DFT results

According to r²SCAN, MgGaAlO4 (P4122) has an elastic constant C11 of 349 GPa, an elastic constant C12 of 75.2 GPa, an elastic constant C13 of 156 GPa, an elastic constant C33 of 266 GPa, an elastic constant C44 of 137 GPa and an elastic constant C66 of 56.4 GPa.
According to r2SCAN with HSE06 band edges, Al_Ge in double perovskite La2MgGeO6 has a zero-phonon transition energy for electron capture by the q = 0 defect of 5.10 eV, a reorganization energy for electron capture by the q = 0 defect of 1.29 eV, a mean phonon energy ħω for electron capture at q = 0 of 59 meV, a HR factor S, lower limit (e⁻ capture, charge state 0) of 22.0, a classical energy barrier to non-radiative electron capture by the defect in charge state 0 of 2.82 eV and a photoluminescence peak energy for radiative recombination of a conduction-band electron with the defect in charge state 0 of 3.81 eV.
At the r²SCAN level, CdZn3Se4 (P-43m) shows a most intense Raman peak of 56 cm⁻¹, an area fraction of the most intense Raman line in per cent of 74, a Raman efficiency of the strongest peak of 240 ×10⁻⁹ per cm per sr, a total Raman efficiency S_tot of 320 ×10⁻⁹ per cm per sr and a mean optical dielectric constant of 6.46.
At the HSE06 level, a random mixed crystal of AgGaSe0.75S1.25 (I-42d) shows a calculated band gap E_g of 1.86 eV.
At the r²SCAN level, Ca2PdPt2 (Immm) shows a ρ (I ∥ a) at 300 K of 15 μΩ·cm, a resistivity ρ_b at T = 300 K of 15 μΩ·cm and a c-axis resistivity at 300 K of 24 μΩ·cm.
According to r2SCAN+U, β-Sr2CrO4 (Pna21) has a Bader volume averaged over Sr sites of 16.7 Å3, a Bader volume averaged over Cr sites of 8.0 Å3 and a Bader volume averaged over O sites of 15.4 Å3.
According to r²SCAN, γ-CuI has a mean atomic volume of 27.3 A^3/atom. In the lab, it shows a volume of 29.08 Å³/atom (diffraction).
At the r²SCAN level, YNb2N4 (Cmcm) shows a CIELAB lightness L* of 66, an a* of -3, a CIE b* of 1 and a chroma (C*_ab) of 3.
According to PBEsol, ordered Ca0.5Sr0.5Sc2O4 (P-31m) has a mean atomic volume of 16.1 A^3/atom.
According to r²SCAN, CuIn2S4 (Imma) has an occupied S 3p band centre relative to the VBM of -2.71 eV.
At the r2SCAN with HSE06 band edges level, V_Mg in MgGa4O7 (C2/c) (remark: further charges may be stable) shows a trap level E_t − E_v (2+/+) of 1.28 eV, a trap depth E_c − E_t (2+/+) of 3.22 eV, a trap level E_t − E_v (+/0) of 1.31 eV, a donor ionization energy (+/0) of 3.20 eV, an acceptor ionization energy (0/-) of 1.45 eV and a trap depth E_c − E_t (0/-) of 3.05 eV.
According to r²SCAN, ordered NaMg0.5Hg0.5F3 (R3) (-0.5% uniaxial strain parallel to [1-100]) has a cell length a of 5.600 angstrom, a lattice parameter c of 14.56 angstrom, a mass density of 4.832 g/cc, a mean nearest-neighbour (NN) spacing of 2.071 angstrom, a shortest Na–X distance (X in the first shell) of 2.216 angstrom and a distance from Na to its farthest first-shell neighbor of 2.377 angstrom.
At the HSE06 level, BaScNpO6 (P-31c) shows a calculated band gap E_g of 3.12 eV.
At the r²SCAN level, La6RuPdPt2 (R3) shows an average Bader charge of La of 1.17 e, an average Bader charge of Ru of -1.81 e, an average Bader charge of Pd of -1.49 e and an average Bader charge of Pt of -1.85 e.
According to r2SCAN + SOC, Fe3Te4 (R-3) has an anisotropy constant K of 0.20 MJ/m³, a magneto-crystalline anisotropy energy E_MCA of 0.068 meV per magnetic atom, a κ (magnetic hardness) of 0.98, a theoretical maximum energy product of 52 kJ/m³ and a spin contribution to the magnetization of 0.51 T.
According to HSE06, Ir_Zn⁰ in Y2Ir3Zn (R-3m) (cell size N_atoms = 24) has a DOS near E_F (about ±0.4 eV) of 0.520 states/eV per atom.
At the r²SCAN level, KTaP2O6(P2O7) (P212121) shows a b-axis electron effective mass of 4.1 m_0 and an electron effective mass along a of 13 m_0.
At the HSE06, of the electrons alone, at long wavelengths level, ZrNbO3N (P21/c) shows a birefringence magnitude of 0.170 and an index of refraction of 2.553.
At the r²SCAN level, YScGeSe (R3m) shows a plasma frequency ω_p of 2.21 eV, a root-mean-square Fermi velocity of 5.65 ×10⁵ m/s, an interconnect figure of merit ρλ of 58.4 ×10⁻¹⁶ Ω m², a minimum plasma frequency of 2.04 eV, a max. plasma freq. of 2.29 eV and a ρλ along the most favorable axis of 55.0 ×10⁻¹⁶ Ω m².
According to r²SCAN, Zr2CoRhBi2 (Pm) has a m*_h,b of 0.50 m_0, a hole effective mass at 3° from the a axis of 0.61 m_0 and a hole effective mass at 3 degrees from the direction perpendicular to the ab plane of 3.6 m_0.
At the r²SCAN level, Fe2AgAl3 (P4/mmm) shows a heat of formation of -0.15 eV per atom.
At the Boltzmann equation in r2SCAN+rVV10 level, CuInSeS (I212121) shows a coherence fraction κ_C/(κ_P + κ_C) at 300 K from r2SCAN BTE calculations of 1.55 %, a max-to-min anisotropy ratio of the phonon thermal conductivity at 300 K from r²SCAN BTE calculations of 1.09, a lattice thermal conductivity along the least conductive direction at 300 K (BTE, r2SCAN) of 6.46 W/(m K), an average frequency-normalised phonon broadening at 300 K from r2SCAN including dispersion interactions of 2.9 % and a lattice thermal conductivity (κ_xx + κ_yy + κ_zz)/3 at 300 K (r2SCAN, BTE) of 6.78 W/(m K).
According to r²SCAN, N in place of Si at the interface of TiSi(010) on Si(110) (1.59×10¹⁴ per cm²) (remark: another sort of site lies lower; a nearly equal site gives another shift; the contact is strongly strained; an idealized interface; this method failed its lab check) has an E(interstitial in Si interior) − E(main interface site) of 1.93 eV, a relative energy E_rel on an interior Si lattice site (main interface site taken as zero) of 2.19 eV, a relative energy when substituting for Si in the 5th Si atomic layer (main interface site = 0) of 2.10 eV, a solute energy relative to the main interface site (Si site, third atomic layer on the Si side) of 1.81 eV, a relative energy when substituting for Si in the first Si atomic layer (main interface site = 0) of 0.00 eV and an E(interstitial at interface) − E(main interface site) of -0.57 eV.
According to r²SCAN, K3Zn2IrO6 (C2/m) has a cohesive energy including spin-orbit coupling of 3.82 eV per atom.